crystal	space group	case	method	atomic volume [Å^3/atom]	expt.
Hg$_2$Mg$_2$Te$_3$Se	#42	-	MS0	32.4	-
ScTiIr2	Cmmm	-	DFT (PBEsol)	15.4	-
Al$_4$GeP$_3$	#115	-	DFT (PBEsol)	21.2	-
silver tantalum sulfide (Ag$_7$TaS$_6$)	#8	-	r2SCAN meta-GGA	21.3	Ag7TaS6 (Pc): volume 20.77 Å³/atom (diffraction)
intermetallic Ce$_5$Rh$_4$	#62	-	r2SCAN meta-GGA	23.1	volume 23.33 Å³/atom (diffraction)
Mg2Pd4Pt2P	I4/mmm	-	r2SCAN meta-GGA	16.0	-
nickel boride (NiB$_8$)	#6	-	r2SCAN meta-GGA	7.8	-
samarium triformate	#160	-	r2SCAN meta-GGA	9.8	volume 9.81 Å³/atom (293 K, diffraction)
thorium tin telluride (ThSnTe$_3$)	#11	-	r²SCAN+rVV10	33.8	-
barium osmium antimonide (BaOs$_4$Sb$_{12}$)	#204	-	r2SCAN meta-GGA	24.4	-
Zn$_2$NiMnHfGe$_4$	#156	-	r2SCAN meta-GGA	18.1	-
strontium aluminum niobate	#225	+1.2% uniaxial strain along [111]	DFT (PBEsol)	11.8	-
3C-carborundum	#216	-	HSE12s	10.2	volume 10.35 Å³/atom (diffraction)
Pt$_4$Ba$_2$GeSb$_3$	#115	+2.4% biaxial strain in the (110) plane	DFT (PBEsol)	23.3	-
intermetallic V$_{11}$Pt	#71	-	r2SCAN meta-GGA	13.3	-
barium strontium oxide (BaSr$_3$O$_4$)	#221	-	r2SCAN meta-GGA	18.3	-
intermetallic Ti$_4$ZnGa$_3$	#69	-	r2SCAN meta-GGA	15.4	-
AgCuGa₂Te₃S	Cm, no. 8	-1.5% equibiaxial strain in (001)	HISS	26.0	-
Ga4Al2PSb5	P3m1	+2.25% uniaxial strain along [1-100]	r2SCAN meta-GGA	27.8	-
diiron arsenide	#38	-	r2SCAN meta-GGA	13.3	Fe2As (P4/nmm): volume 13.10 Å³/atom (diffraction)
Rb$_6$GeBr$_8$	#148	-	r²SCAN+rVV10	36.8	-
titanium tantalum germanide (Ti$_4$TaGe$_3$)	#162	-	r2SCAN meta-GGA	16.3	-
chalcopyrite ZnSiP2	I-42d	-	vdW-DF2	20.5	-
C15 Rh$_2$La	#227	-	r2SCAN meta-GGA	18.6	volume 18.49 Å³/atom (diffraction)
CuMg2InSe4	Pmn21	-	HSE06 hybrid DFT	25.7	-
Li2InBS4	I-4	-	DFT (PBEsol)	18.5	-
Zn$_4$SbP$_3$Br$_4$	#8	-	rev-vdW-DF2	25.8	-
Ga$_3$In$_2$P$_2$As$_3$	#44	+2% biaxial strain in the (001) plane	r2SCAN meta-GGA	24.4	-
AlGa$_4$As$_3$N$_2$	#5	at 8 GPa	PET-OMAD-S (machine-learned potential)	15.9	-
intermetallic Sc$_{11}$Rh$_4$Al$_9$	#65	-	r2SCAN meta-GGA	18.7	-
HgIn2S4	Fd-3m	-	revPBE	24.7	volume 22.57 Å³/atom (diffraction)
Ba4Lu2ScHO7I2	I4mm	-	r2SCAN meta-GGA	20.4	-